First-principles data

When MnAl2(PO4)2(OH)2·8H2O (P-1, no. 2) is calculated with HSE06, the magnitude of the largest Mn magnetic moment within atomic spheres is 4.30 Bohr magnetons.

We ran HSE06 on vanadium(IV) fluoride (C2/m, no. 12) and found that its magnitude of the largest V magnetic moment within atomic spheres is 0.76 Bohr magnetons.

When CdV3O7 (Pnma, no. 62) is calculated with HSE06, the magnitude of the largest V magnetic moment within atomic spheres is 0.71 Bohr magnetons.

We ran HSE06 on Na3YF8 (Immm, no. 71) and found that its magnitude of the largest F magnetic moment within atomic spheres is 0.27 Bohr magnetons.

When NaPt(SO4)2 (C2/m, no. 12) is calculated with HSE06, the magnitude of the largest Pt magnetic moment within atomic spheres is 0.57 Bohr magnetons.

When CoC8O4F4·4H2O (P-1, no. 2) is calculated with HSE06, the magnitude of the largest Co magnetic moment within atomic spheres is 2.65 Bohr magnetons.

When Ba2SrBiO6 (P-31c, no. 163) is calculated with HSE06, the magnitude of the largest O magnetic moment within atomic spheres is 0.17 Bohr magnetons.

When TlRa2LaCu2O7 (Pmm2) is calculated with HSE06, the magnitude of the largest Cu magnetic moment within atomic spheres is 0.66 Bohr magnetons.

When RbCdBe2F8 (C2/m, no. 12) is calculated with HSE06, the magnitude of the largest F magnetic moment within atomic spheres is 0.42 Bohr magnetons.

We ran HSE06 on Cs2AgSrF6 (I4/mmm) and found that its magnitude of the largest Ag magnetic moment within atomic spheres is 0.64 Bohr magnetons and its magnitude of the largest F magnetic moment within atomic spheres is 0.10 Bohr magnetons.

When Cs2SrV3F12 (C2/m, no. 12) is calculated with HSE06, the magnitude of the largest V magnetic moment within atomic spheres is 2.18 Bohr magnetons.

When KSrCrBr6 (P-31c, no. 163) is calculated with HSE06, the magnitude of the largest Cr magnetic moment within atomic spheres is 2.94 Bohr magnetons.

We ran HSE06 on Cu5Cr2O2(PO4)4 (C2, no. 5) and found that its magnitude of the largest Cr magnetic moment within atomic spheres is 2.39 Bohr magnetons, its magnitude of the largest Cu magnetic moment within atomic spheres is 0.79 Bohr magnetons and its magnitude of the largest O magnetic moment within atomic spheres is 0.14 Bohr magnetons.

When CsAg2HfF8 (C2/m, no. 12) is calculated with HSE06, the magnitude of the largest Ag magnetic moment within atomic spheres is 0.30 Bohr magnetons and the magnitude of the largest F magnetic moment within atomic spheres is 0.16 Bohr magnetons.

When BaLa2Cr2O7 (I4/mmm, no. 139) is calculated with HSE06, the magnitude of the largest Cr magnetic moment within atomic spheres is 2.40 Bohr magnetons.

When CrTi5(PO4)6 (P1, no. 1) is calculated with HSE06, the magnitude of the largest Cr magnetic moment within atomic spheres is 2.39 Bohr magnetons and the magnitude of the largest Ti magnetic moment within atomic spheres is 1.05 Bohr magnetons.

We ran HSE06 on KIrH2Cl8 (P-1) and found that its magnitude of the largest Ir magnetic moment within atomic spheres is 0.98 Bohr magnetons and its magnitude of the largest Cl magnetic moment within atomic spheres is 0.13 Bohr magnetons.

Experiment gives NaCeO2 (I41/amd) an ordered moment of 0.57 μB (for Ce, 1.5 K, neutron powder diffraction). When NaCeO2 (I4_1/amd, no. 141) is calculated with HSE06, the magnitude of the largest Ce magnetic moment within atomic spheres is 0.94 Bohr magnetons.

We ran HSE06 on K3Ce2YO6 (C2/m, no. 12) and found that its magnitude of the largest Ce magnetic moment within atomic spheres is 0.93 Bohr magnetons.

We ran HSE06 on K3Ce3MgSe8 (R-3m) and found that its magnitude of the largest Ce magnetic moment within atomic spheres is 0.98 Bohr magnetons.

When Bi2CoO3(SO4) (Pbcm, no. 57) is calculated with HSE06, the magnitude of the largest Co magnetic moment within atomic spheres is 2.59 Bohr magnetons.

When CuMg14MnO16 (Pmmm, no. 47) is calculated with HSE06, the magnitude of the largest Mn magnetic moment within atomic spheres is 4.04 Bohr magnetons and the magnitude of the largest Cu magnetic moment within atomic spheres is 0.63 Bohr magnetons.

When TlCdVBr6 (C2) is calculated with HSE06, the magnitude of the largest V magnetic moment within atomic spheres is 1.84 Bohr magnetons.

When K4ReO4 (C2/m, no. 12) is calculated with HSE06, the magnitude of the largest Re magnetic moment within atomic spheres is 0.39 Bohr magnetons.

We ran HSE06 on GeIrO4 (Cmmm, no. 65) and found that its magnitude of the largest Ir magnetic moment within atomic spheres is 0.49 Bohr magnetons.

When Mg2Mn3O8 (R3m, no. 160) is calculated with HSE06, the magnitude of the largest Mn magnetic moment within atomic spheres is 2.65 Bohr magnetons.

When Na2Cu2B12O21 (C2/c, no. 15) is calculated with HSE06, the magnitude of the largest Cu magnetic moment within atomic spheres is 0.78 Bohr magnetons.

When Ba2LaCu2TaO8 (P4/mmm, no. 123) is calculated with HSE06, the magnitude of the largest Cu magnetic moment within atomic spheres is 0.68 Bohr magnetons.

When CsRbPd2O4 (Amm2, no. 38) is calculated with HSE06, the magnitude of the largest Pd magnetic moment within atomic spheres is 0.40 Bohr magnetons and the magnitude of the largest O magnetic moment within atomic spheres is 0.39 Bohr magnetons.

We ran HSE06 on CuZnPdO4 (Imma, no. 74) and found that its magnitude of the largest Cu magnetic moment within atomic spheres is 0.75 Bohr magnetons and its magnitude of the largest O magnetic moment within atomic spheres is 0.12 Bohr magnetons.

When Cs2Cu(SeO4)2·4H2O (P21/c) is calculated with HSE06, the magnitude of the largest Cu magnetic moment within atomic spheres is 0.79 Bohr magnetons.

We ran HSE06 on Cs2PbMnF6 (Fm-3m, no. 225) and found that its magnitude of the largest Mn magnetic moment within atomic spheres is 4.28 Bohr magnetons.